DFT results

As measured, VPbO3 (P4mm) has a highest zone-centre phonon of 874 cm⁻¹ (single crystal, polarized Raman at room temperature). r2SCAN+U predicts that tetragonal VPbO3 (remark: without LO-TO splitting) has an ω_max(Γ) of 890 cm-1.
MACE-MPA-0 (machine-learned potential) predicts that ordered In0.8Al0.2P0.8Sb0.2 [R3m] has an atomic volume of 27 Å³ per atom.
r2SCAN shifted to the HSE06 gap predicts that Cs3PdH5 [P4/mbm] has an absorption threshold for vertical transitions at α = 1 μm⁻¹ of 4.06 eV, a calculated absorption edge offset above Eg of 0.89 eV, an absorption threshold for vertical transitions at α = 10 μm⁻¹ of 4.22 eV, a direct optical absorption coefficient α at λ = 589 nm of 0.00 per μm and an ideal solar cell efficiency for a 0.5 μm thick absorber with direct absorption only of 0.5 %.
r2SCAN+rVV10 predicts that C15H10CsNO4 [P2_1] has a principal EFG component Vzz at the Cs site of 3.85 ×10²¹ V/m², a Cs quadrupolar asymmetry parameter ηQ of 0.37, a magnitude of the Cs quadrupole coupling constant of 0.319 MHz, a max. NQR freq. (Cs) of 0.067 MHz, a principal EFG component Vzz at the N site of -6.69 ×10²¹ V/m² and a N quadrupolar asymmetry parameter ηQ of 0.05.